At the r2SCAN+rVV10 level, tetragonal BaCdSbF (#129) shows an electrons per atom (filled shells, Sb 5p) of 4.6, a band centre from the valence band top (filled shells, Sb 5p) of -2.05 eV, an electrons per atom (filled shells, F 2p) of 5.7 and a band centre from the valence band top (filled shells, F 2p) of -5.87 eV.

At the DFT (r2SCAN) level, cubic W2Ni21B6 (#225) shows a permittivity at 633 nm (ε1) of -3.6 and a permittivity at 633 nm (ε2) of 26.

According to rMS-RPBEl, neutral v_P (site 5 of 6) in rhombohedral In3AlP3As (#160) (48-atom cell) (remark: doubtful: the moment doesn't fit the electron count, so bands are partly filled on this k-mesh) has a calculated gap between filled and empty levels of 0.000 eV.

At the DFT (r2SCAN) level, tetragonal Dy5Ir4Si10 (#127) shows a resistivity times mean free path along worst axis of 44.9 ×10⁻¹⁶ Ω m².

According to r2SCAN+rVV10 shifted to the HSE06 gap, Ba5SiO4Br6 (C2/c) has a refractive index at 589 nm (at 37° from a) of 1.85, a refractive index at 589 nm (along b) of 1.86 and a refractive index at 589 nm (at 22° from c) of 1.87.

At the hybrid DFT (HSE06) level, rhombohedral BaSeF6 (#166) shows a calculated band gap of 5.46 eV.

At the r2SCAN+rVV10 level, orthorhombic Lu(OH)2Cl (#62) (at 300 K) shows a lattice thermal conductivity within one 100 nm grain (b) of 6.6 W/(m K) and a lattice thermal conductivity within one 100 nm grain (c) of 3.5 W/(m K).

At the DFT (r2SCAN) level, rhombohedral ScZr3Al8 (#160) shows a states at the Fermi level per eV per atom of its element (Sc 3d) of 0.85, a states at the Fermi level per eV per atom of its element (Zr 4d) of 1.11 and a states at the Fermi level per eV per atom of its element (Al 3p) of 0.052.

At the r2SCAN+rVV10 level, monoclinic C8H4F4N2O4 (#15) shows a mean Bader charge (C) of 0.38 e, a mean Bader charge (H) of 0.15 e, a mean Bader charge (O) of -0.48 e, a mean Bader charge (N) of 0.48 e and a mean Bader charge (F) of -0.67 e.

According to DFT (r2SCAN), InSn3Sb (C2/m) has a bulk modulus of 41 GPa.

At the DFT-PBEsol level, monoclinic InAl3Ga3P4Sb3 (#8) (+3% biaxial strain in the (001) plane, other dimensions held) shows an energy relative to the unstrained cell of 19.60 meV/atom and a mean in-plane stress, positive in tension of 4.049 GPa.

At the DFT-PBEsol level, tetragonal Fe6GaCd (#123) (remark: doubtful: the cell is unstable against strain in DFT) shows a bulk modulus of 168 GPa.

According to PBE+D3, GdRu2 (P63/mmc) has a formation energy of -0.26 eV per atom. Experiment gives it a formation enthalpy of -65.1 kJ/mol, or -0.2249 eV/atom (powder, direct synthesis calorimetry).

According to r2SCAN+rVV10, La6CSe5 (C2/m) has a states at the Fermi level of 0.45 per eV per atom.

At the hybrid DFT (HSE06) level, C4H4ClN3 (P21/c) shows a calculated band gap of 4.61 eV.

According to r2SCAN+rVV10, monoclinic MnSbSe4 (#12) (at 600 K) has a median free path (heat carriers) of 21 nm, a median speed (heat carriers) of 2.2 km/s and a median lifetime (heat carriers) of 8.1 ps.

According to DFT (r2SCAN), orthorhombic Au2In3Ga9 (#71) has an interband ε2 (3 eV) of 11 and an interband ε2 (5 eV) of 2.6.

According to r2SCAN+rVV10, the HfH2(112) (I4/mmm)/ZnS(110) (F-43m) interface, lattice match 2 has a shortest distance across of 2.28 Å and an interface dipole of -1.44 eV.

According to DFT (LDA), the (001) surface of Y2GeSb (Cmcm) (8.2 Å film) has a density of states within about 0.2 eV of the Fermi level of 0.476 states/eV per atom.

At the DFT (r2SCAN) level, monoclinic AuO (#15) shows a states at Fermi level with spin-orbit coupling of 0.20 per eV per atom.

According to DFT (r2SCAN), tetragonal CaPu2Se4 (#122) has an electrons per atom (filled shells, Pu 6d) of 2.1, an electrons per atom (filled shells, Pu 5f) of 5.4, a band centre from the valence band top (filled shells, Pu 5f) of -0.71 eV, an electrons per atom (filled shells, Se 4p) of 4.6 and a band centre from the valence band top (filled shells, Se 4p) of -2.64 eV.

According to r2SCAN with HSE06 band edges, S_Al in tetragonal Al2S3 (site 16h at 0 0.02 0.67, in the growth that favours it most) has a formation energy with Fermi level at valence band top (charge +1) of 0.77 eV, a formation energy with Fermi level at valence band top (charge 0) of 1.74 eV and a formation energy with Fermi level at valence band top (charge -1) of 3.14 eV.

At the DFT (r2SCAN) level, tetragonal LiIrGe (#129) shows a resistivity times mean free path along worst axis of 77.9 ×10⁻¹⁶ Ω m².

At the r2SCAN+rVV10 level, monoclinic Hf2TiS6 (#12) shows a calculated band gap of 0.70 eV.